r2SCAN+rVV10 gives AcHAt2 in R3m a mean Bader charge on actinium atoms of 1.93 e, a mean Bader charge on hydrogen atoms of -0.68 e and a mean Bader charge on astatine atoms of -0.63 e.
DFT (r2SCAN) gives Sr2Ag2SeSF2 in P4mm an electron effective mass in the ab plane of 0.32 m_e and a me* along c of 0.47 m_e.
Experimentally, Ca4Sb2O (I4/mmm) has a volume of 25.53 Å³/atom (diffraction). r2SCAN+rVV10 predicts that anti-Ruddlesden-Popper Ca4Sb2O in I4/mmm has an atomic volume of 25 Å^3/atom.
r2SCAN shifted to the HSE06 gap gives Sr5Cu2O8 in I4/mmm a theoretical absorption onset energy minus bandgap of 0.79 eV, a direct absorption onset at α = 10 μm⁻¹ of 3.18 eV, a direct absorption coefficient at 589 nm of 0.00 per μm and an ideal solar conversion efficiency of a 0.5 micron thick PV cell without phonon-assisted absorption of 6.1 %.
r2SCAN shifted to the HSE06 gap predicts that VTe4O12 in P1 has a theoretical absorption onset energy minus bandgap of 0.05 eV, a direct absorption onset at α = 10 μm⁻¹ of 4.04 eV, a direct absorption coefficient at 589 nm of 0.00 per μm and an ideal solar conversion efficiency of a 0.5 micron thick PV cell without phonon-assisted absorption of 9.0 %.
DFT (LDA) gives SnPb3S3Se in R3m a lowest ω_opt(Γ) (< 0 if imaginary) of 32.49 cm^-1.
DFT (r2SCAN) predicts that Zr2IrSi2 in P4/mbm has a 450 nm reflectance of 49 %, a 550 nm reflectance of 49 %, a 633 nm reflectance of 50 % and a 650 nm reflectance of 50 %.
DFT (r2SCAN) predicts that ScIn(AsO4)2 in I-4m2 has an rms thermal displacement of Sc atoms parallel to c at 298 K of 0.064 Å, an rms vibrational amplitude of scandium in a direction perpendicular to c at 298 K of 0.069 Å, an rms thermal displacement of In atoms parallel to c at 298 K of 0.063 Å, an rms vibrational amplitude of indium in a direction perpendicular to c at 298 K of 0.067 Å, an rms thermal displacement of As atoms parallel to c at 298 K of 0.052 Å and an rms vibrational amplitude of arsenic in a direction perpendicular to c at 298 K of 0.065 Å.